DFT results

Within hybrid DFT (HSE06), CdGeAs2 (cadmium germanium arsenide) [Pmc21] is found to have a calculated band gap of 0.00 eV. Experiment gives CdGeAs2 (chalcopyrite, I-42d) a band gap of 0.53 eV (298 K).
Within hybrid DFT (HSE06), rutile-type ZrO2 [P42/mnm] is found to have a calculated band gap of 5.16 eV. Measurements on ZrO2 (P21/c) find a band gap of 5.5 eV.
YScN2 [Pmmn] was studied in N12, where its calculated band gap equals 0.00 eV.
Bi3Te2Se [P-3m1] was studied in HSE06 with spin-orbit coupling, where its calculated band gap equals 0.00 eV.